{"compound": "GeSn9", "space_group": "R3m", "system": "+3% biaxial strain in the (0001) plane", "method": "HISS", "volume [A^3/atom]": 34.8}
{"compound": "W3MoS2Se6", "space_group": "P3m1", "system": "+0.75% biaxial strain in the (0001) plane", "method": "rVV10", "volume [A^3/atom]": 20.9}
{"compound": "rock salt zirconium mononitride", "space_group": "Fm-3m", "experimental value": "volume = 11.99 Å³/atom (diffraction)", "method": "r2SCAN", "volume [A^3/atom]": 12.1}
{"compound": "FeCu2", "space_group": "P21/m", "method": "MACE-MPA-0 (machine-learned potential)", "remark": "not the ground state", "volume [A^3/atom]": 12.1}
{"compound": "HfTiAu8Zn6", "space_group": "Cmmm", "system": "+2.4% uniaxial strain along [100]", "method": "r2SCAN", "volume [A^3/atom]": 16.3}
{"compound": "Nb5Mo3", "space_group": "P4/mmm", "method": "HSE06", "volume [A^3/atom]": 16.8}
{"compound": "TiPt2Al", "space_group": "P4/mmm", "system": "-2% biaxial strain in the (001) plane", "method": "PET-MAD-S 1.6 (machine-learned potential)", "volume [A^3/atom]": 14.5}
{"compound": "K3LuB24", "space_group": "Amm2", "method": "r2SCAN", "volume [A^3/atom]": 10.4}
{"compound": "Mn3NbZn8", "space_group": "P3m1", "system": "at 10 GPa", "method": "PBEsol", "volume [A^3/atom]": 12.6}
{"compound": "Ga2Ge", "space_group": "C2/m", "method": "PET-OMAD-S (machine-learned potential)", "remark": "doubtful: the cells may differ in a second way, such as a distortion that only some of them made, so their differences needn't come from the stated change", "volume [A^3/atom]": 18.0}
{"compound": "K2InCl3", "space_group": "Immm", "method": "r2SCAN", "volume [A^3/atom]": 31.7}
{"compound": "Ir5Pt", "space_group": "Cmmm", "system": "+2% biaxial strain in the (001) plane", "method": "r2SCAN", "volume [A^3/atom]": 14.7}